Computed values

At the r²SCAN + SOC level, Sr2AgSb (Fm-3m) shows a r2SCAN gap with the coupling of 0.26 eV.
At the r²SCAN + SOC level, C24H18N4O6PdS2 (P-1, #2) shows a r2SCAN gap with the coupling of 3.24 eV.
At the r²SCAN + SOC level, C30H28N2O4S4 (P-1, #2) shows a r2SCAN gap with the coupling of 1.28 eV.
According to r²SCAN + SOC, Tl2AgICl4 (P2/m) has a r2SCAN gap with the coupling of 1.55 eV.
At the r²SCAN + SOC level, Ba4CN4 (Pnma, #62) shows a r2SCAN gap with the coupling of 1.38 eV.
According to r²SCAN + SOC, InYTeS (R3m, #160) has a r2SCAN gap with the coupling of 0.97 eV.
According to r²SCAN + SOC, elemental bromine (Cmce, #64) has a r2SCAN gap with the coupling of 1.60 eV.
Measurements on ScVO4 (I41/amd) find an optical gap of 3.49 eV (77 K, lowest band of the luminescence excitation spectrum). According to r²SCAN + SOC, scandium orthovanadate (P2/c, #13) has a r2SCAN gap with the coupling of 2.22 eV.
According to r²SCAN + SOC, BiCa2SbO6 (R-3, #148) has a r2SCAN gap with the coupling of 2.79 eV.
At the r²SCAN + SOC level, C5H10N2O5 (C2/c, #15) shows a r2SCAN gap with the coupling of 5.36 eV.
At the r²SCAN + SOC level, C13H21NO4S (C2, #5) shows a r2SCAN gap with the coupling of 5.46 eV.
At the r²SCAN + SOC level, perovskite sodium trifluorozincate shows a r2SCAN gap with the coupling of 4.63 eV.